Simulation summary

1. S4Tl2U (Pbam): HSE06 calculated direct band gap 1.39 eV, calculated band gap including spin-orbit coupling 0.99 eV, calculated SOC-corrected minimum direct gap 1.07 eV
2. α-Zn3(PO4)2 (C2/c): HSE06 calculated direct band gap 5.58 eV, calculated band gap including spin-orbit coupling 5.58 eV
3. KNaSe (Pnma): HSE06 calculated direct band gap 3.11 eV, calculated band gap including spin-orbit coupling 3.03 eV
4. wolframite-type indium orthotantalate, on the r2SCAN structure: G₀W₀@r²SCAN calculated direct band gap 5.92 eV
5. Cu2Se3SnTeZn (Cm): HSE06 calculated direct band gap 0.53 eV, calculated band gap including spin-orbit coupling 0.44 eV, calculated SOC-corrected minimum direct gap 0.44 eV
6. α-sodium metathioantimonite: r²SCAN calculated direct band gap 1.24 eV; vs experiment: NaSbS2 (alloy, Fm-3m): smallest direct gap 2.0 eV (film, optical absorption)
7. C9H12N6OS (P-1): HSE06 calculated direct band gap 4.29 eV, calculated band gap including spin-orbit coupling 4.26 eV
8. Ba6Ca2O18Ru3Ta (Cm): HSE06 calculated direct band gap 2.72 eV
9. WO3 (tungstia) (P63/mcm): HSE06 calculated direct band gap 2.39 eV, calculated band gap including spin-orbit coupling 2.36 eV, calculated SOC-corrected minimum direct gap 2.36 eV; vs experiment: WO3 (P21/c): smallest direct gap 3.5 eV (direct optical gap, photoelectrochemical); WO3 (monoclinic, P21/c): band gap 2.8 eV
10. LiAgZrF6 (P-31c): HSE06 calculated direct band gap 5.50 eV, calculated band gap including spin-orbit coupling 5.38 eV
11. Br8CsGa2Hg (R-3): r²SCAN+rVV10 calculated direct band gap 0.54 eV, calculated band gap including spin-orbit coupling 0.43 eV
12. α-aluminum(III) oxide (R-3c): HSE06 calculated direct band gap 8.10 eV; vs experiment: band gap 8.8 eV (α, direct)